Simulation summary

Formula; Space group; System; Method; Remark; Result; measured
FeTe; P63/mmc; -; RPA@PBEsol; doubtful: it includes the strain energy of another functional's geometry; E_form -0.02 eV per atom; -
Ca3Ga2N4; C2/m; 600 K; r2SCAN meta-GGA; -; "intragrain lattice thermal conductivity along a for a grain size of 100 nm 3.0 W m⁻¹ K⁻¹; single-grain lattice thermal conductivity κl (b axis, 100 nm grain) 4.6 W m⁻¹ K⁻¹; intragrain lattice thermal conductivity along c for a grain size of 100 nm 2.9 W m⁻¹ K⁻¹"; -
Sc7As2Te2; Imm2; (010) surface; r2SCAN meta-GGA; on the Sc side of (010), next to Sc; "r2SCAN activation energy for dissociation of adsorbed H2O 0.26 eV; energy of dissociatively adsorbed H2O with adjacent fragments, using the r²SCAN functional -4.18 eV"; -
Na2CuVF7; Pnma; -; r2SCAN+U; -; "mean Bader basin volume V_Bader of Na 8.8 Å3; mean Bader basin volume V_Bader of Cu 8.8 Å3; mean Bader basin volume V_Bader of V 7.9 Å3; mean Bader basin volume V_Bader of F 14.7 Å3"; -
Sr2LaAg2; P4/mbm; -; r2SCAN meta-GGA; -; ρλ figure of merit along the worst transport axis 28.3 ×10⁻¹⁶ Ω m²; -
BaPtIn3; I4mm; -; r2SCAN meta-GGA; -; lowest ω_opt(Γ) (< 0 if imaginary) 48.56 cm-1; -
Fr2PtS2; Immm; -; r2SCAN+rVV10; -; "E_hull 0.0 meV per atom; mass density 7.90 g/cm³; E_form (SOC) -1.045 eV per atom"; -
Ta2PdS5; C2/m; -; r2SCAN meta-GGA; -; "elastic shear modulus 21.9 GPa; Young's modulus of elasticity 58.9 GPa; Poisson ratio 0.35; mass density 6.78 g/cm³; B 56.4 GPa; universal anisotropy 18"; -
Sc2SnS; R3m; -; r2SCAN meta-GGA; -; DOS at the Fermi level (SOC included) 0.56 per eV per atom; -
Mg4Ag5Bi; P4/mmm; -; r2SCAN meta-GGA; -; DOS at the Fermi level (SOC included) 0.33 per eV per atom; -
Ho5Co2Bi; I4/mcm; -; r2SCAN meta-GGA; -; density of states at the Fermi energy 0.59 per eV per atom; -
UO3; I41/amd; -; r2SCAN meta-GGA; -; theoretical direct gap Eg^dir 2.24 eV; UO3 (P21): band gap 2.17 eV (experimental value quoted from Idriss)
Mg2MnTi2S6; C2/m; -; r2SCAN meta-GGA; -; net spin moment 0.00 μ_B/atom; -
BaAlGe; P-6m2; -; rev-vdW-DF2; -; lowest ω_opt(Γ) (< 0 if imaginary) 32.22 cm-1; -
Ca4Cu3Si; Pmm2; -; r2SCAN meta-GGA; -; "dNN(Cu–Si) 2.34 Å; first-neighbor distance r(Cu–Cu) 2.39 Å; dNN(Ca–Cu) 2.93 Å; dNN(Ca–Si) 2.97 Å"; -
SrMnWO6; P312; -; r2SCAN meta-GGA; -; effective mass of electrons 2.85 mₑ; -
LaRuP; P63/mmc; -; SevenNet-0 (machine-learned potential); without LO-TO splitting; maximum zone-center phonon frequency (no LO-TO splitting) 259 cm-1; -
melt-quenched amorphous Si0.5Te0.5O2; -; -; r2SCAN+rVV10; a learned potential made the glass; "glass-limit thermal conductivity at room temperature from Cahill's formula 0.74 W m⁻¹ K⁻¹; high-temperature k_min from the Cahill model 0.79 W m⁻¹ K⁻¹; longitudinal sound speed cL 3.96 km s⁻¹; transverse speed of sound 2.31 km s⁻¹"; -
AgCuAsO4; I-4; -; r2SCAN meta-GGA; -; "basal-plane hole effective mass 2.7 mₑ; mh* (∥ c) 7.3 mₑ"; -
Au2B2Se3S; C2; -; r2SCAN meta-GGA; signs depend on the cell's orientation; "second-order non-linear optical coefficient d16 -50.2 pm/V; second-order non-linear optical coefficient d22 -45.9 pm/V; second-order non-linear optical coefficient d14 15.1 pm/V; second-order non-linear optical coefficient d23 3.45 pm/V"; -
VMo2; Cmcm; -; r2SCAN meta-GGA; -; bulk modulus B 249 GPa; -
CaZn(CO3)2; P-4n2; -; r2SCAN meta-GGA; -; E_form -1.98 eV per atom; -
ordered Hg0.5Cd0.5S; R3m; -; r2SCAN+rVV10; -; "average on-site force constant of Hg 70 N/m; average on-site force constant of Cd 97 N/m; average on-site force constant of S 120 N/m"; -
A15 V3Ga; -; using the V3Al cell parameters; AM05; doubtful; net spin moment 0.11 μ_B/atom; -
CsTl2GaF6; R-3m; -; HSE06 hybrid DFT; -; "theoretical direct gap Eg^dir 5.79 eV; theoretical band-gap energy (incl. SOC) 5.58 eV; theoretical smallest direct gap including spin–orbit coupling (SOC) 5.61 eV"; -
Mn3FeRh4; Pmmm; -; r2SCAN meta-GGA; -; "mean Bader basin volume V_Bader of Mn 10.4 Å3; mean Bader basin volume V_Bader of Fe 10.5 Å3; mean Bader basin volume V_Bader of Rh 17.4 Å3"; -
Pm-3m ScPt(110) on Fm-3m Cu(111); -; -; r2SCAN+rVV10; -; "ideal work of separation 2.83 J/m2; shortest film–substrate distance 2.49 Å; contact potential -1.23 eV"; -
ZrV2B2; I4/mmm; -; r2SCAN meta-GGA; -; "4d orbital population per Zr atom (occupied states) 2.9; normalized first moment of the occupied Zr 4d projected density of states about EF -2.54 eV; 3d orbital population per V atom (occupied states) 3.9; normalized first moment of the occupied V 3d projected density of states about EF -1.61 eV; 2p orbital population per B atom (occupied states) 2.6; normalized first moment of the occupied B 2p projected density of states about EF -3.04 eV"; -
Ba3SrRe2O9; P63/m; -; r2SCAN meta-GGA; -; "one-dimensional r.m.s. amplitude of vibration of barium atoms at 298 K 0.096 Å; one-dimensional r.m.s. amplitude of vibration of strontium atoms at 298 K 0.071 Å; one-dimensional r.m.s. amplitude of vibration of rhenium atoms at 298 K 0.064 Å; one-dimensional r.m.s. amplitude of vibration of oxygen atoms at 298 K 0.108 Å"; -
TaCl4; C2/m; 600 K; r2SCAN+rVV10; -; "median group velocity vg of the heat carriers in the most thermally resistive direction 1.0 km s⁻¹; τ_median of heat carriers along the axis of smallest κ 4.3 ps"; -
RbCaZnCl5; C2/c; -; r2SCAN+rVV10; -; theoretical direct gap Eg^dir 5.34 eV; -
beta-GaS; -; Br at the S position; r2SCAN+rVV10 with HSE06 band edges; -; "zero-phonon line for hole capture in charge state 0 1.65 eV; Franck-Condon shift dFC for capture of a hole by a center of charge 0 0.64 eV; mean phonon energy ħω for hole capture at q = 0 21 meV; S (Huang–Rhys, lower bound) for h⁺ capture at q = 0 30.4; classical hole capture barrier from the configuration coordinate diagram (initial charge 0) 0.40 eV; peak photon energy emitted if hole capture by the 0 charge state is radiative 1.01 eV"; -